Task: estimate the DFT-PBEsol result for ordered ZnS0.5Te0.5 (P-4m2, #115).
Answer: lowest q = 0 optical phonon frequency ν_opt (minus sign if imaginary) 67.21 cm^-1

Task: estimate the r2SCAN+U+rVV10 result for alpha-CoI2.
Answer: magnitude of CQ(I) 97.0 MHz and I NQR frequency ν_NQR (highest line) 29.1 MHz

Q: What does DFT (LDA) give for the Au-Cu-Al compound Au2CuAl (Cmmm, #65)?
A: The DOS near EF (about ±0.2 eV) is 0.270 states/eV per atom and the mean carrier speed at the Fermi energy is 11.13 10⁵ m/s.

Q: What does DFT-r2SCAN give for the Hf-Mo-Ru compound HfMoRu (Pnma, #62)?
A: The net spin moment is 0.0 μ_B/atom.

Task: estimate the DFT-r2SCAN result for Ca5Si2N6 (C2/m, #12).
Answer: average vibrational frequency of the calcium atoms 214 cm^-1, average vibrational frequency of the silicon atoms 503 cm^-1 and average vibrational frequency of the nitrogen atoms 497 cm^-1

Q: What does DFT-r2SCAN give for InNaGe2O6 pyroxene?
A: The computed aV (lowest direct gap) is -3.67 eV and the bulk modulus B is 81.2 GPa.

Q: What does r2SCAN+rVV10 give for a NbP (001)/Bi2TeO6 (010) stack?
A: The shortest interfacial contact distance is 1.97 angstrom.

Q: What does r2SCAN shifted to the HSE06 gap give for NaMoO3F (P21/m)?
A: The index of refraction at 589 nm for light polarized 12° from the c-axis is 1.88, the refractive index along the b axis at 589 nm is 1.95 and the refractive index at 589 nm in a direction 32° from the a axis is 2.06.

Task: estimate the DFT-r2SCAN result for Sr2LaNbN4 (strontium lanthanum niobium nitride) (Pmn2_1, #31).
Answer: avg. Bader vol. (Sr) 19.3 Å^3, avg. Bader vol. (La) 22.9 Å^3, avg. Bader vol. (Nb) 12.9 Å^3 and avg. Bader vol. (N) 20.4 Å^3

Q: What does r2SCAN with HSE06 band edges give for Si-site P (P_Si) in MgSiO3 (Pbca, #61) (Wyckoff 8c, x = 0.05, y = 0.73, z = 0.66)?
A: The zero-phonon line energy E_ZPL for capture of a hole by the defect with charge 0 is 5.15 eV, the Franck–Condon shift for hole capture at charge 0 is 3.36 eV, the average phonon energy for hole capture in charge state 0 is 62 meV, the lower-bound estimate of the Huang–Rhys parameter S for hole trapping in charge state 0 is 54.3, the classical NMP hole-capture barrier (initial charge state 0) is 0.24 eV and the luminescence band maximum for radiative capture of a hole by the defect with charge 0 is 1.78 eV.

Task: estimate the r2SCAN with HSE06 band edges result for a Rh antisite on the La site (Rh_La) in orthorhombic RhLaO3 (at the defect's most favorable μ limit).
Answer: midgap formation energy 1.81 eV

Task: estimate the r2SCAN+rVV10 result for a V3Sn (110)/SrTiO3 (110) stack.
Answer: shortest interfacial contact distance 1.84 angstrom and interface dipole potential -0.08 eV

Task: estimate the DFT-r2SCAN result for the Pt-Cu compound PtCu3 (I4/mmm, #139).
Answer: average QTAIM charge of Pt -0.70 e and average QTAIM charge of Cu 0.23 e

Q: What does DFT-r2SCAN give for the (010) facet of CeNiGe2 (cerium nickel germanide) (Cmcm, #63) (top layer Ge, then Ce)?
A: The Δz of surface Ge (positive away from the slab center) is -0.11 angstrom.

Task: estimate the r2SCAN and r2SCAN+rVV10 result for LaKGeSe4 (P2_1, #4).
Answer: ion-clamped dielectric constant 5.34, ε_ionic 5.34, refractive index n 2.31, birefringence δ 0.321, normal-incidence reflectivity from ε∞ 0.157 and electronic part of the polarisability (αel) 29.1 Å³ per formula unit

Q: What does DFT-r2SCAN give for ScCd7 (Cmcm)?
A: The width of the energy range where the principal components of Re ε differ in sign is 0.00 eV and the average interband ε₂ between 800 and 2500 nm is 51.

Task: estimate the r2SCAN with spin–orbit coupling result for holes in Cu2HgSiTe3Se (Cm) (remark: The undoped crystal's own electrons and holes change the coefficient by 10 μV/K or more up to 10¹⁸ per cm³ at 300 K, up to 10¹⁹ at 600 K and up to 10²⁰ at 900 K, and the second set's often at heavier doping and lower temperature too. Those values, of which some even have their sign reversed, hang on the gap, and on giving electrons and holes the same relaxation time. r2SCAN usually makes a gap too narrow. HSE06 gives these bands a gap of 0.59 eV).
Answer: max. power factor/τ (T = 300 K) 6.7 ×10¹⁰ W/(m K² s), max. power factor/τ (T = 600 K) 25 ×10¹⁰ W/(m K² s) and max. power factor/τ (T = 900 K) 47 ×10¹⁰ W/(m K² s)

Q: What does r2SCAN+rVV10 with HSE06 band edges give for N on Te's site in AgGaTeSe (Cc)?
A: The trap level Et − Ev (0/-1) is 0.03 eV and the trap depth Ec − Et (0/-1) is 1.26 eV.

Q: What does r2SCAN shifted to the HSE06 gap with spin–orbit coupling give for Pb2SnCl6 (lead tin chloride) (P4_2/mnm, #136)?
A: The computed E_onset − Eg is 0.21 eV, the direct absorption onset at α = 10 μm⁻¹ is 3.20 eV, the direct absorption coefficient at 589 nm is 0.00 per μm and the ideal PCE at 0.5 μm absorber thickness (direct transitions only) is 5.5 %.

Task: estimate the r2SCAN+rVV10 result for ordered SnTe0.5S1.5 (C2/m, #12).
Answer: energy above the convex hull 40 meV/atom, cohesive energy (E_coh) 3.51 eV/atom, calculated density 4.97 g/cm^3 and formation energy E_f calculated with spin–orbit coupling (SOC) -0.395 eV/atom

Q: What does r2SCAN+D3(BJ) give for CrSiTe3 (R-3) (+2.4% uniaxial strain along [1-100], other dimensions held)?
A: The largest atomic spin magnetic moment is 3.342 Bohr magnetons, the strain energy is 4.932 meV/atom and the tension-positive uniaxial stress is 2.325 GPa.
When unstrained CrSiTe3 (layered rhombohedral, R-3) is measured, the ordered moment is 2.86 μB (single crystal, for Cr, 2 K, dc magnetization).

Task: estimate the DFT-r2SCAN result for VMnP (P-62m).
Answer: L* value 80, colour parameter a* -1, CIELAB yellow-blue coordinate b* 6 and chroma in the CIE L*a*b* colour space 6

Q: What does r2SCAN+rVV10 give for 2H-WTe2?
A: The vibrational Helmholtz energy A_vib at 50 K is 26 meV/atom, the vibrational Helmholtz energy A_vib at 100 K is 22 meV/atom, the vibrational Helmholtz energy A_vib at 200 K is 0.0 meV/atom, the vibrational Helmholtz energy A_vib at 298 K is -34 meV/atom, the vibrational Helmholtz energy A_vib at 600 K is -179 meV/atom and the vibrational Helmholtz energy A_vib at 1000 K is -431 meV/atom.

Task: estimate the DFT-r2SCAN result for Y4SnN5 (yttrium tin nitride) (I4/m, #87).
Answer: formation energy from the elements -1.5 eV/atom